First-principles data

| crystal | space group | case | functional | remark | result | measured |
|---|---|---|---|---|---|---|
| orthorhombic TaPd<sub>2</sub> | Immm | - | r2SCAN | - | density of electronic states g(E) within roughly 0.2 eV on either side of the Fermi level 0.557 states/eV per atom; average Fermi velocity 5.415 10⁵ m/s; direction-averaged Drude plasma frequency 5.552 eV; bulk resistivity × MFP, directional mean 9.601 10⁻¹⁶ Ω m² | - |
| orthorhombic HfGa<sub>5</sub> | Cmmm | with the lattice vectors of HfAl<sub>5</sub> | vdW-DF3-opt2 | - | density of electronic states g(E) within roughly 0.2 eV on either side of the Fermi level 0.467 states/eV per atom | - |
| rhombohedral In<sub>3</sub>AlSb<sub>2</sub>As<sub>2</sub> | R3m | - | HSE06 | - | density of electronic states g(E) within roughly 0.2 eV on either side of the Fermi level 0.023 states/eV per atom | - |
| tetragonal ScRu<sub>4</sub>Sn<sub>6</sub>(0 0 1) surface | I-42m | d<sub>slab</sub> = 4.9 Å | r2SCAN | doubtful | density of electronic states g(E) within roughly 0.2 eV on either side of the Fermi level 0.914 states/eV per atom | - |
| orthorhombic Mg<sub>3</sub>Y<sub>2</sub>Co<sub>2</sub> | Cmmm | +2.4% [100]/[010] shear strain | LDA | - | density of electronic states g(E) within roughly 0.2 eV on either side of the Fermi level 0.812 states/eV per atom | - |
| SnPbGe2Te6 | P312 | +0.5% biaxial strain in the (0001) plane | HSE12s+SOC | - | density of electronic states g(E) within roughly 0.2 eV on either side of the Fermi level 0.228 states/eV per atom | - |
| L12 Pt<sub>3</sub>In | - | - | PBEsol | - | density of electronic states g(E) within roughly 0.2 eV on either side of the Fermi level 0.756 states/eV per atom; average Fermi velocity 3.936 10⁵ m/s | - |
| LaMo2Sn2C | P4/mmm | - | LDA (VWN) | - | density of electronic states g(E) within roughly 0.2 eV on either side of the Fermi level 0.681 states/eV per atom | - |
| tetragonal Rh<sub>5</sub>Ni<sub>4</sub>(0 0 1) surface | I4/mmm | d<sub>slab</sub> = 7.3 Å | HSE06 | - | density of electronic states g(E) within roughly 0.2 eV on either side of the Fermi level 0.351 states/eV per atom; spin polarization around the Fermi energy -8.18 %; largest single-site spin moment (m<sub>max</sub>) 1.271 Bohr magnetons | - |
| Zr2CoNi3Ge3 | Amm2 | +1% biaxial strain in the (001) plane | HSE06 | - | density of electronic states g(E) within roughly 0.2 eV on either side of the Fermi level 0.428 states/eV per atom; strain energy 3.077 meV per atom; mean in-plane stress σ<sub>∥</sub> (positive = tensile) 3.472 GPa | - |
| tetragonal BaAl<sub>4</sub> | I4/mmm | (001)-plane biaxial strain: -1.5% | SCAN | - | density of electronic states g(E) within roughly 0.2 eV on either side of the Fermi level 0.232 states/eV per atom; strain energy 3.625 meV per atom; mean in-plane stress σ<sub>∥</sub> (positive = tensile) -1.647 GPa | - |
| hexagonal BaPt<sub>2</sub>In(11-20) surface | P6<sub>3</sub>/mmc | d<sub>slab</sub> = 11.6 Å | HSE06 | doubtful | density of electronic states g(E) within roughly 0.2 eV on either side of the Fermi level 0.466 states/eV per atom | - |
| orthorhombic YCuZn | Cmcm | - | r2SCAN+SOC | - | density of electronic states g(E) within roughly 0.2 eV on either side of the Fermi level 0.569 states/eV per atom | - |
| W2IrPt | Pmm2 | - | r2SCAN | - | density of electronic states g(E) within roughly 0.2 eV on either side of the Fermi level 0.448 states/eV per atom; average Fermi velocity 5.873 10⁵ m/s; direction-averaged Drude plasma frequency 5.502 eV; bulk resistivity × MFP, directional mean 10.39 10⁻¹⁶ Ω m² | - |
| orthorhombic PtPbSeTe | Pmn2<sub>1</sub> | - | r2SCAN+rVV10 | - | density of electronic states g(E) within roughly 0.2 eV on either side of the Fermi level 0.377 states/eV per atom | - |
| Zr2AgAl2 | P4/mbm | (100) surface, 13.2 Å film | vdW-DF3-opt2 | - | density of electronic states g(E) within roughly 0.2 eV on either side of the Fermi level 0.668 states/eV per atom | - |
| rhombohedral LaAuPd<sub>2</sub> | R3m | - | BLYP | - | density of electronic states g(E) within roughly 0.2 eV on either side of the Fermi level 0.514 states/eV per atom; average Fermi velocity 4.569 10⁵ m/s | - |
| 1T-NbTe<sub>2</sub> | P-3m1 | - | LDA | - | density of electronic states g(E) within roughly 0.2 eV on either side of the Fermi level 0.686 states/eV per atom; average Fermi velocity 4.266 10⁵ m/s | - |
| monoclinic FeNi<sub>2</sub>Te<sub>4</sub> | C2/m | - | PBEsol | - | density of electronic states g(E) within roughly 0.2 eV on either side of the Fermi level 0.807 states/eV per atom; spin polarization around the Fermi energy -9.24 %; largest single-site spin moment (m<sub>max</sub>) 0.352 Bohr magnetons | - |
| monoclinic Zr<sub>2</sub>S<sub>3</sub> | C2/m | - | BEEF-vdW | - | density of electronic states g(E) within roughly 0.2 eV on either side of the Fermi level 0.497 states/eV per atom | - |
| trigonal TiCrAlC | P-3m1 | - | r2SCAN | - | density of electronic states g(E) within roughly 0.2 eV on either side of the Fermi level 0.416 states/eV per atom | - |
| Y3Tl | Pm-3m | - | HSE06 | - | density of electronic states g(E) within roughly 0.2 eV on either side of the Fermi level 1.333 states/eV per atom; average Fermi velocity 2.616 10⁵ m/s; shear modulus (VRH average) 21.74 GPa; Hill-averaged Young's modulus 56.48 GPa; C<sub>11</sub> 72.65 GPa; C<sub>12</sub> 33.96 GPa | - |
| rhombohedral LaFeO<sub>3</sub> | - | (0001)-plane biaxial strain: -2.4% | vdW-DF-C09 | - | density of electronic states g(E) within roughly 0.2 eV on either side of the Fermi level 0.609 states/eV per atom; spin polarization around the Fermi energy -61.40 %; largest single-site spin moment (m<sub>max</sub>) 2.772 Bohr magnetons | unstrained LaFeO3 (Pnma): ordered moment = 4 μB (for Fe, 290 K, neutron powder diffraction) |
| trigonal Co<sub>2</sub>Pt | P-3m1 | - | r2SCAN | - | density of electronic states g(E) within roughly 0.2 eV on either side of the Fermi level 0.703 states/eV per atom; average Fermi velocity 4.559 10⁵ m/s; spin polarization around the Fermi energy -57.40 %; largest single-site spin moment (m<sub>max</sub>) 2.020 Bohr magnetons | - |
| cubic Mn<sub>2</sub>FeAs | F-43m | uniaxial [111] strain of +1%, laterally clamped | r2SCAN | doubtful | density of electronic states g(E) within roughly 0.2 eV on either side of the Fermi level 0.425 states/eV per atom; average Fermi velocity 2.783 10⁵ m/s; spin polarization around the Fermi energy 95.54 %; largest single-site spin moment (m<sub>max</sub>) 3.037 Bohr magnetons | - |
| In3Se4 | R-3m | at 1 GPa | LDA | - | density of electronic states g(E) within roughly 0.2 eV on either side of the Fermi level 0.163 states/eV per atom | - |
| HfNb3CN3 | P3m1 | - | r2SCAN-L | - | density of electronic states g(E) within roughly 0.2 eV on either side of the Fermi level 0.415 states/eV per atom | - |
| trigonal HfMoSi<sub>2</sub>C<sub>4</sub> | P3m1 | with the lattice vectors of TiMoSi<sub>2</sub>C<sub>4</sub> | mBEEF | - | density of electronic states g(E) within roughly 0.2 eV on either side of the Fermi level 0.220 states/eV per atom | - |
| HfTiWC2 | R3m | - | N12 | - | density of electronic states g(E) within roughly 0.2 eV on either side of the Fermi level 0.342 states/eV per atom | - |
| fcc Zr(1 1 0) surface | - | d<sub>slab</sub> = 14.2 Å | HISS | - | density of electronic states g(E) within roughly 0.2 eV on either side of the Fermi level 0.929 states/eV per atom | - |
| Ag2Ni2AsP | P4mm | on the lattice of Rh2Ni2AsP | PBEsol | - | density of electronic states g(E) within roughly 0.2 eV on either side of the Fermi level 0.620 states/eV per atom; direction-averaged Drude plasma frequency 5.927 eV; basal-plane Drude plasma energy ħω_p 6.174 eV; intraband plasma energy for polarisation parallel to the c axis 5.401 eV; bulk resistivity × MFP, directional mean 7.532 10⁻¹⁶ Ω m²; in-plane ρλ product 6.836 10⁻¹⁶ Ω m² | - |
| tetragonal MgTiCuPt | I-4m2 | with the lattice vectors of MgTiIrPt | HISS | - | density of electronic states g(E) within roughly 0.2 eV on either side of the Fermi level 0.425 states/eV per atom; average Fermi velocity 4.829 10⁵ m/s | - |